Calculated properties

crystal; symmetry; system; expt.; method; result
AlTi4N3; P63/mmc; -; shear modulus = 127 GPa (polycrystal, 295 K, ultrasonic pulse-echo), Young's modulus = 310 GPa (polycrystal, 295 K, ultrasonic pulse-echo); r2SCAN meta-GGA; "modulus of rigidity 164 GPa; modulus of elasticity 391 GPa"
CuIn2F8; C2/m, No. 12; -; -; r2SCAN meta-GGA; elastic constant C46 -1.2 GPa
ZrO2; Pnma; -; -; r2SCAN meta-GGA; energy separation between the two highest valence bands 0.00 eV
Mg4CuAu3; R-3m, No. 166; -; -; r2SCAN meta-GGA; "NN Mg–Au separation 2.72 angstrom; NN Mg–Cu separation 2.80 angstrom"
Ni2PdS4; Cmmm; at 6 GPa; -; DFT (PBEsol); electronic DOS in a window of about ±0.2 eV centered on the Fermi energy 0.574 states/eV per atom
NaIO2F2; Cmcm, No. 63; -; -; r2SCAN meta-GGA; "centre of the most intense infrared absorption band 808 cm-1; intensity of the strongest IR band 682 km/mol; total intensity of the IR-active modes 1979 km/mol; largest ω_LO among the polar modes 884 cm-1"
MnSb2F12; P-1, No. 2; -; -; r2SCAN+U+rVV10; "electron effective mass at 8° from the normal to the ac plane 0.74 m_0; electron m* at 40° relative to the a axis 0.77 m_0; effective mass of electrons at an angle of 41° to the normal of the ab plane 0.78 m_0"
CuAl2Si2O7F2; Pnma, No. 62; -; -; r2SCAN meta-GGA; "root mean square displacement (RMSD) of F along the crystallographic a axis at 298 K 0.084 angstrom; root-mean-square displacement of fluorine atoms along b at 298 K 0.078 angstrom; rms displacement of F along c at 298 K 0.082 angstrom"
Fr2Gd6N2Te7; C2/m, No. 12; -; -; r2SCAN+rVV10; net magnetic moment μ 0.0 μ_B/atom
ScTaO4; Pnc2, No. 30; conduction electrons; -; r2SCAN + SOC; "thermopower S with 1e+18 carriers/cm³ at 900 K -756 μV K⁻¹; thermopower S with 1e+19 carriers/cm³ at 900 K -558 μV K⁻¹; thermopower S with 1e+20 carriers/cm³ at 900 K -362 μV K⁻¹; thermopower S with 1e+21 carriers/cm³ at 900 K -182 μV K⁻¹"
NaAuF2; R-3m; -; -; r2SCAN meta-GGA; "ρ_calc 7.17 g/cm³; atomisation energy per atom 3.45 eV atom⁻¹"
InGa2AlAs4; P3m1; -; -; r2SCAN meta-GGA; "lowest zone-center optical phonon frequency (negative if imaginary) 43.09 cm-1; isotropic average of the lattice thermal conductivity tensor at 300 K 21.47 W/m-K; phonon thermal conductivity perpendicular to the c-axis at 300 K 24.72 W/m-K; average lattice thermal conductivity of the isotopically pure crystal at 300 K 21.69 W/m-K"
HfNbNi2Si4; P4mm; -; -; r2SCAN meta-GGA; "average Hf Bader charge 1.55 e; average Nb Bader charge 1.05 e; average Ni Bader charge -0.46 e; average Si Bader charge -0.42 e"
Y4BiP2; Cmcm, No. 63; -; -; r2SCAN+rVV10; "modulus of rigidity 41.2 GPa; modulus of elasticity 104 GPa; lateral contraction ratio ν 0.27; ρ_calc 5.67 g/cm³; bulk modulus −V(∂P/∂V) 74.4 GPa; universal anisotropy 0.54"
CsCuS; Pnma, No. 62; -; -; r2SCAN + SOC; "valence-band spin splitting 0.00 meV; valence-band linear Rashba/Dresselhaus spin-splitting coefficient 0.00 eV Å; spin splitting of the conduction band 0.00 meV; CB spin-splitting coefficient α 0.00 eV Å"
SrTiO; Pmma, No. 51; -; -; r2SCAN meta-GGA; "largest atomic magnetic moment 0.73 μB; volume magnetization μ_0M 0.02 T; unsigned degree of spin polarisation at E_F 12 %"